Compound & Space group & System & Theory & Result & expt. \\
\hline
δ-Al3Ni2 & P-3m1 & - & PET-OMAD-S (machine-learned potential) & shear modulus (VRH average) 87.56 GPa; polycrystalline Young's modulus (Hill) 215.1 GPa; second-order elastic constant C11 240.6 GPa; second-order elastic constant C12 82.33 GPa; second-order elastic constant C13 64.11 GPa; second-order elastic constant C33 284.5 GPa & Young's modulus = 229 GPa (nanoindentation) \\
CaGa₂As₂ & P6₃/mmc, no. 194 & - & r²SCAN+rVV10 & ΔE_f -0.78 eV/atom & - \\
TaWMoN₃ & P3m1, no. 156 & - & GGA-PBEsol & wavenumber of the lowest-lying optical phonon at the Brillouin zone centre (negative if imaginary) 109.4 cm^-1; ρ_ab (phonon-limited, 300 K) 49.26 μΩ cm; phonon-limited resistivity along the c axis at 300 K 60.93 μΩ cm; EPC constant λ 1.490; mean free path l_e of conduction electrons at 300 K 1.824 nm & - \\
B1 zirconium mononitride & - & 4 GPa & r²SCAN & intrinsic resistivity at 300 K 13.6 μΩ cm & ZrN (fcc, Fm-3m) at ambient pressure: resistivity = 21 μΩ cm \\
ordered Ge₀.₅Si₀.₅O₂ & Cmmm, no. 65 & - & rSCAN & calculated smallest valence-to-conduction band gap at the same k-point 3.360 eV & - \\
InGaO₃ & Pnma, no. 62 & NSP calculation & GGA-PBE & calculated direct band gap 1.53 eV & InGaO3 (β-Ga2O3 type, C2/m): band gap = 3.3 eV (approximate) \\
VWCN & P3m1, no. 156 & - & r²SCAN & resistivity–mean free path product in the basal plane 38.99 10⁻¹⁶ Ω m²; c-axis resistivity–mean free path product 44.23 10⁻¹⁶ Ω m² & - \\
MgCrF₆ & R3̄, no. 148 & - & r²SCAN & maximum local magnetic moment 1.62 μB; spontaneous magnetization 0.24 T; energy gain of the FM state over the most stable alternative spin configuration 1 meV per magnetic atom & - \\